Formation energy, by material and method

### B11 TiCu
| source | value | notes |
|---|---|---|
| PET-OMAD-S (machine-learned potential) | -0.159 eV/atom | calculated |
| vdW-DF-cx | -0.142 eV/atom | calculated |
| LDA | -0.147 eV/atom | calculated |
| PBEsol | -0.144 eV/atom | calculated |
| AM05 | -0.141 eV/atom | calculated |
| SevenNet-0 (machine-learned potential) | -0.172 eV/atom | calculated |
| PBE | -0.146 eV/atom | calculated |
| r²SCAN | -0.143 eV/atom | calculated |
| measured | -22.2 kJ/mol, or -0.115 eV/atom | formation enthalpy, powder, calorimetry |

### Ti6Ge5 (Ibam)
| source | value | notes |
|---|---|---|
| the learned potential PET-MAD, at its own relaxed structure and not DFT's | -0.731 eV/atom | calculated |
| r²SCAN+rVV10 | -0.738 eV/atom | calculated |
| r²SCAN | -0.708 eV/atom | calculated |
| PBEsol | -0.745 eV/atom | calculated |
| LDA | -0.759 eV/atom | calculated |
| measured | -771.1 kJ/mol, or -0.7265 eV/atom | formation enthalpy, powder, 298 K, Knudsen effusion mass spectrometry |
| measured | -772 kJ/mol, or -0.727 eV per atom | formation enthalpy, by the third law with an estimated entropy, at 298 K, by Knudsen effusion mass spectrometry |

### sigma-Ta2Al (P42/mnm)
| source | value | notes |
|---|---|---|
| vdW-DF-cx | -0.235 eV/atom | calculated |
| PBE | -0.249 eV/atom | calculated |
| LDA | -0.243 eV/atom | calculated |
| r²SCAN | -0.302 eV/atom | calculated |
| PBE0 | -0.356 eV/atom | calculated |
| PBEsol | -0.246 eV/atom | calculated |
| OFR2 | -0.271 eV/atom | calculated |
| HSE06 | -0.326 eV/atom | calculated |
| measured | -34.2 kJ/mol, or -0.118 eV/atom | formation enthalpy, 298 K, Knudsen effusion mass spectrometry |

### Pt2Al3 (P-3m1)
| source | value | notes |
|---|---|---|
| PBE | -0.987 eV/atom | calculated |
| PBEsol | -0.997 eV/atom | calculated |
| optB86b-vdW | -0.989 eV/atom | calculated |
| r²SCAN | -1.088 eV/atom | calculated |
| HSE06 | -1.164 eV/atom | calculated |
| HSEsol | -1.157 eV/atom | calculated |
| BLYP | -1.136 eV/atom | calculated |
| PET-OMat-S (machine-learned potential) | -0.996 eV/atom | calculated |
| measured | -475 kJ/mol, or -0.9846 eV/atom | formation enthalpy, quoted from the de Boer and Pretorius compilations |

### orthorhombic CaCl2 (Pnnm)
| source | value | notes |
|---|---|---|
| revPBE | -2.366 eV/atom | calculated |
| HSE06 | -2.576 eV/atom | calculated |
| vdW-DF3-opt2 | -2.635 eV/atom | calculated |
| PET-MAD-S 1.6 (machine-learned potential) | -2.744 eV/atom | calculated |
| LDA | -2.629 eV/atom | calculated |
| PET-MAD (a learned potential that was trained on r²SCAN), at its own relaxed structure and not DFT's | -2.738 eV/atom | calculated |
| PBE0 | -2.59 eV/atom | calculated |
| PBEsol | -2.458 eV/atom | calculated |
| measured | -190 kcal/mol, or -2.746 eV/atom | formation enthalpy |
| measured | -796 kJ/mol, or -2.75 eV/atom | formation enthalpy, deformed rutile, 298 K |
| measured | -795.4 kJ/mol, or -2.748 eV/atom | formation enthalpy, quoted from a thermochemical compilation |
| measured | -795 kJ/mol, or -2.747 eV/atom | formation enthalpy, 298.15 K |

### Th2Se3 (Pnma)
| source | value | notes |
|---|---|---|
| r²SCAN | -1.962 eV/atom | calculated |
| r²SCAN+rVV10 | -1.975 eV/atom | calculated |
| measured | -936 kJ/mol, or -1.94 eV/atom | formation enthalpy, 298 K, static bomb calorimetry |

### Ti2Cu3 (P4/nmm)
| source | value | notes |
|---|---|---|
| r²SCAN+rVV10 | -0.135 eV/atom | calculated |
| r²SCAN | -0.135 eV/atom | calculated |
| PET-OMat-S (machine-learned potential) | -0.127 eV/atom | calculated |
| SevenNet-0 (machine-learned potential) | -0.147 eV/atom | calculated |
| PBEsol | -0.131 eV/atom | calculated |
| PBE | -0.133 eV/atom | calculated |
| measured | -46.8 kJ/mol, or -0.09701 eV/atom | formation enthalpy, calorimetry |

### hexagonal HgO
| source | value | notes |
|---|---|---|
| r²SCAN+D4 | -0.433 eV/atom | calculated |
| the RPA on formation and cohesion (on PBE's orbitals) | -0.4 eV/atom | calculated |
| PBE+D3(BJ) | -0.343 eV/atom | calculated |
| revPBE+D3(BJ) | -0.274 eV/atom | calculated |
| LDA | -0.704 eV/atom | calculated |
| r²SCAN+rVV10 | -0.445 eV/atom | calculated |
| r²SCAN+D3(BJ) | -0.404 eV/atom | calculated |
| measured | -89.54 kJ/mol, or -0.464 eV/atom | formation enthalpy, red hexagonal |
| measured | -90.5 kJ/mol, or -0.469 eV/atom | formation enthalpy, yellow, hexagonal |
| measured | -90.18 kJ/mol, or -0.4673 eV/atom | formation enthalpy, trigonal, 298.15 K |

### alpha-FePO4
| source | value | notes |
|---|---|---|
| PBE | -1.829 eV/atom | calculated |
| HSE06 | -2.146 eV/atom | calculated |
| measured | -1267 kJ/mol, or -2.189 eV/atom | formation enthalpy, α, 298 K |

### monoclinic CoSb2
| source | value | notes |
|---|---|---|
| PBEsol | -0.233 eV/atom | calculated |
| PBE | -0.171 eV/atom | calculated |
| r²SCAN | -0.091 eV/atom | calculated |
| PET-OMat-S (machine-learned potential) | -0.162 eV/atom | calculated |
| LDA | -0.151 eV/atom | calculated |
| MACE-MPA-0 (machine-learned potential) | -0.183 eV/atom | calculated |
| r²SCAN+rVV10 | -0.114 eV/atom | calculated |
| measured | -54 kJ/mol, or -0.187 eV/atom | formation enthalpy, 298 K |
| measured | -13 kcal/mol, or -0.188 eV/atom | formation enthalpy, single crystal, 298 K |

### glaserite-type Cs3NaMo2O8
| source | value | notes |
|---|---|---|
| r²SCAN | -2.274 eV/atom | calculated |
| HSE06 | -2.1 eV/atom | calculated |
| r²SCAN+rVV10 | -2.305 eV/atom | calculated |
| PBEsol | -2.142 eV/atom | calculated |
| measured | -3000 kJ/mol for Cs3Na(MoO4)2, or -2.22 eV/atom | formation enthalpy, glaserite type, powder, 298.15 K, solution calorimetry in 2 M HNO3 |

### willemite (Zn2SiO4)
| source | value | notes |
|---|---|---|
| HSE06 | -2.181 eV/atom | calculated |
| LDA | -2.328 eV/atom | calculated |
| PET-OMat (a learned potential that was trained on PBE), at its own relaxed structure and not DFT's | -2.04 eV/atom | calculated |
| PBEsol | -2.09 eV/atom | calculated |
| PBE0 | -2.189 eV/atom | calculated |
| BEEF-vdW | -2.056 eV/atom | calculated |
| PBE | -2.032 eV/atom | calculated |
| r²SCAN0 | -2.354 eV/atom | calculated |
| measured | -1636.7 kJ/mol, or -2.4233 eV/atom | formation enthalpy, 298 K |

### Bi6SnTe10 (R-3m)
| source | value | notes |
|---|---|---|
| r²SCAN+rVV10 | -0.273 eV/atom | calculated |
| measured | -338.6 kJ/mol, or -0.2064 eV/atom | formation enthalpy, 298 K, EMF |

### wittichenite BiCu3S3
| source | value | notes |
|---|---|---|
| r²SCAN+rVV10, corrected for spin-orbit coupling | -0.261 eV/atom | calculated |
| HSE06 | -0.327 eV/atom | calculated |
| r²SCAN | -0.289 eV/atom | calculated |
| PBE0 | -0.339 eV/atom | calculated |
| rVV10 | -0.238 eV/atom | calculated |
| HSE06, corrected for spin-orbit coupling | -0.296 eV/atom | calculated |
| RPBE | -0.177 eV/atom | calculated |
| r²SCAN+rVV10 | -0.291 eV/atom | calculated |
| measured | -209.9 kJ/mol, or -0.3108 eV/atom | formation enthalpy, powder, 298 K, EMF with solid electrolyte |

### C49 ZrSi2
| source | value | notes |
|---|---|---|
| LDA | -0.755 eV/atom | calculated |
| PBE0 | -0.705 eV/atom | calculated |
| PBEsol | -0.761 eV/atom | calculated |
| HSE06 | -0.707 eV/atom | calculated |
| BLYP | -0.421 eV/atom | calculated |
| PBE | -0.665 eV/atom | calculated |
| MS2 | -0.562 eV/atom | calculated |
| r²SCAN | -0.658 eV/atom | calculated |
| measured | -159.4 kJ/mol, or -0.5507 eV/atom | formation enthalpy, orthorhombic, 298 K |
| measured | -159 kJ/mol, or -0.549 eV/atom | formation enthalpy, C49, 298 K |
| measured | -151 kJ/mol, or -0.522 eV/atom | formation enthalpy, C49, 298 K |

### Cr5B3 (I4/mcm)
| source | value | notes |
|---|---|---|
| PBEsol | -0.468 eV/atom | calculated |
| LAK | -0.154 eV/atom | calculated |
| HSE06 | 0.106 eV/atom | calculated |
| revPBE+D3 | -0.483 eV/atom | calculated |
| PBE+D3 | -0.458 eV/atom | calculated |
| PBE | -0.423 eV/atom | calculated |
| r²SCAN | -0.279 eV/atom | calculated |
| r²SCAN+rVV10 | -0.301 eV/atom | calculated |
| measured | -248.9 kJ/mol, or -0.3225 eV/atom | formation enthalpy, tetragonal, 298 K |